Computed values

* K₂Ag(CN)₂ (#139): r2SCAN meta-GGA calculated bandgap 0.0 eV
* HfNbSe₄ (#10), 2D sheet, 2 layers thick: PBE+D3(BJ) energy of cleavage 0.6 J/m^2
* Fe₁₅MoO₂₄ (#1): r2SCAN+U ρ 5.04 g/cm^3, E_compound − E_competing phases 55 meV per atom
* LiLaVO₄(100) slab (#129), 3.8 Å thick layer: PET-OMat-S (machine-learned potential) E_surf 0.7 J/m^2
* Pb2AlNbO6 (P4/mmm): DFT (PBE) (remark: doubtful) conduction-band effective mass 0.43 m₀
* C (Fd-3m), +1% biaxial strain in the (001) plane: GFN1-xTB (tight binding) direction-averaged hole mass mh (harmonic mean) 0.420 m₀, energy relative to the unstrained structure 4.089 meV per atom, mean in-plane stress σ∥ (positive = tensile) 11.61 GPa [observed: unstrained C (diamond, Fd-3m): hole mass 0.75 m_e (298 K)]
* NaZr₂AsTe₂ (#166): r2SCAN+rVV10 average volume per atom 25 Å³ per atom
* zircon-type LuVO₄: DFT (PBEsol) elastic modulus C44 46.51 GPa, ν (Hill average) 0.334, speed of sound (longitudinal, polycrystalline) 5.904 km/s, vt (polycrystal) 2.946 km/s, elastic-constant Debye temperature TD 421.9 K
* otavite (CdCO₃): DFT (PBEsol) lattice constant a 4.960 Å, c-axis length 16.18 Å, ρ 4.984 g/cm^3, average nearest-neighbor distance 1.495 Å, average nearest-neighbor distance around Cd (CN = 6) 2.296 Å [observed: a = 4.921, c = 16.297 Å (powder XRD), density 5.03 g/cm³ (otavite)]
* RuNbN₂ (#187): r2SCAN meta-GGA electronic DOS in a window of about ±0.2 eV centered on the Fermi energy 0.956 states/eV per atom, average electron speed at the Fermi level 2.492 10⁵ m/s, free-carrier plasma energy averaged over all directions 4.281 eV, Drude plasma frequency for light polarized in the basal plane 3.888 eV, intraband plasma energy for polarisation parallel to the c axis 4.976 eV, (ρλ)_avg over directions 7.774 10⁻¹⁶ Ω m²
* zinc-blende CdS (#216), biaxially strained by -1.2% in the (001) plane: DFT (PBEsol) min. optical phonon freq. at Γ (imag. as negative) 235.1 cm-1, average lattice thermal conductivity at room temperature 14.83 W m-1 K-1, κL (⊥ c, 300 K) 14.56 W m-1 K-1, c-axis κ_lat at room temperature 15.37 W m-1 K-1, direction-averaged lattice contribution to the thermal conductivity at room temperature with every element isotopically pure 15.67 W m-1 K-1 [observed: unstrained CdS (P63mc): thermal conductivity 20 W/(m K) (283 K, handbook value); unstrained CdS (greenockite, P63mc): thermal conductivity 14 W/(m K) (in the basal plane); unstrained CdS (wurtzite, P63mc): thermal conductivity 0.2 W/(cm K), or 20 W/(m K) (along c)]
* WMoSi4 (P4/mmm): DFT (PBE) average volume per atom 14 Å³ per atom